First-principles data

Formula, Space group, System, Method, Result, observed
Be2TiScGe2, P6_3/mmc, element: Ge, "a learned potential, harmonic, on a structure that the potential relaxed and DFT didn't", "upper-to-lower edge frequency ratio of the lowest phonon band gap (machine-learning potential, 1 if no gap) 2.02; MLIP zero-point energy E_ZPE 55.0 meV/atom; vibrational entropy at 298 K by a learned potential 136.2 J/(mol K); Ge phonon band center (MLIP) 190 1/cm; MLIP-predicted per-axis RMS thermal displacement of Ge atoms at 298 K 0.068 Å", -
rocksalt YSe, Fm-3m, -, PBE, average linear thermal expansion coefficient at 300 K 14.39 ppm/K; thermodynamic Grüneisen parameter γth at 300 K 2.032; Cp (300 K) 50.02 J/(mol K); entropy at 298.15 K 78.78 J/(mol K), -
CuLiS, P4/nmm, -, "PBEsol, quasi-harmonic to first order, at constant pressure, with the electrons' part, if any", Cp at 300 K (PBEsol) 72.0 J/(mol K), -
D024 Pd3Ti, P6_3/mmc, -, "PBEsol, quasi-harmonic to first order, at constant pressure, with the electrons' part, if any", Cp at 300 K (PBEsol) 97.2 J/(mol K), -
Dy2BiN, P4/nmm, -, "PBEsol, quasi-harmonic to first order, at constant pressure, with the electrons' part, if any", Cp at 300 K (PBEsol) 92.0 J/(mol K), -
CsCl-type AgMg, -, -, PBEsol, average linear thermal expansion coefficient at 300 K 20.42 ppm/K; thermodynamic Grüneisen parameter γth at 300 K 2.001; Cp (300 K) 49.40 J/(mol K); entropy at 298.15 K 75.62 J/(mol K), "linear thermal expansion coefficient = 21 10⁻⁶/K (293 K), heat capacity = 48.8 J/(mol K) (290 to 373 K, mean over 17-100 C)"
MgZn2-type Tc2Sc, -, temperature: 300, "PET-OMAD, anharmonic (SCPH), at 300 K, on a structure that the potential relaxed and DFT didn't", "V(300 K) from SCPH with an ML potential 16.54 Å³ per atom; S_vib (300 K, SCPH, MLIP) 93.0 J/(mol K)", -
CePtSi, P-6m2, -, "PET-OMat, by thermodynamic integration", melting point predicted by a universal machine-learning interatomic potential 1775 K; latent heat of fusion (universal MLIP) 111.0 kJ/mol; relative volume change upon melting from a universal machine-learning interatomic potential 11.9 %, -
OsHfGe, Pnma, element: Ge, "a learned potential, harmonic, on a structure that the potential relaxed and DFT didn't", "upper-to-lower edge frequency ratio of the lowest phonon band gap (machine-learning potential, 1 if no gap) 1.25; MLIP zero-point energy E_ZPE 30.0 meV/atom; vibrational entropy at 298 K by a learned potential 103.8 J/(mol K); Ge phonon band center (MLIP) 227 1/cm; MLIP-predicted per-axis RMS thermal displacement of Ge atoms at 298 K 0.065 Å", -
CaAl2Si2-type Cd2BaAs2, -, -, PBEsol, entropy at 298.15 K 214.45 J/(mol K), -
YLiSb2, P4/nmm, -, "PET-MAD, harmonic, at constant volume, on a structure that the potential relaxed and DFT didn't", harmonic phonon heat capacity at 298 K calculated with a machine-learned potential 93.6 J/(mol K), -
Nb, -, external pressure of 6 GPa, PET-OMAD-S (machine-learned potential), average linear thermal expansion coefficient at 300 K 8.403 ppm/K; thermodynamic Grüneisen parameter γth at 300 K 1.807; Cp (300 K) 24.20 J/(mol K); entropy at 298.15 K 35.75 J/(mol K), "Nb (Im-3m) at ambient pressure: linear thermal expansion coefficient = 7.4 10⁻⁶/K (293 to 473 K), Grüneisen parameter = 1.7, standard entropy = 36.4 J/(mol K) (298.15 K, evaluated compilation); Nb (bcc, Im-3m) at ambient pressure: heat capacity = 24.9 J/(mol K) (293 K)"
GaBP2, P3m1, -, PET-OMAD-S (machine-learned potential), lowest optical-branch frequency at the BZ center (negative for an imaginary mode) 110.0 1/cm; average linear thermal expansion coefficient at 300 K 2.229 ppm/K; linear thermal expansion coefficient perpendicular to the c axis at 300 K -1.166 ppm/K; c-axis coefficient of thermal expansion (CTE) at 300 K 9.021 ppm/K; thermodynamic Grüneisen parameter γth at 300 K 0.342; Cp (300 K) 77.40 J/(mol K), -
rock-salt HfN, Fm-3m, -, r²SCAN with the coupling to phonons, r2SCAN Sommerfeld coefficient 2.75 mJ/(mol K²), Sommerfeld coefficient = 2.72 mJ/(mol K²) (nearly stoichiometric composition)
ZrLi2N2, P-3m1, -, "r²SCAN, harmonic", "vibrational contribution to the entropy at 298 K using the r²SCAN functional 71.0 J/(mol K); r2SCAN frequency of the softest cell-doubling mode (imaginary shown as negative) 89 1/cm; highest Γ-point phonon frequency without LO-TO splitting (r2SCAN) 639 1/cm; mean phonon wavenumber at the r²SCAN level 416 1/cm; phonon zero-point energy computed with the r2SCAN functional 77.4 meV/atom; max. imag. phonon freq. (r2SCAN, listed as negative, 0 if none) 0 1/cm", -
Al2Ti, Cmmm, -, PBEsol, lowest optical-branch frequency at the BZ center (negative for an imaginary mode) 220.6 1/cm; average linear thermal expansion coefficient at 300 K 10.10 ppm/K; thermodynamic Grüneisen parameter γth at 300 K 1.471; Cp (300 K) 67.38 J/(mol K); entropy at 298.15 K 67.08 J/(mol K), -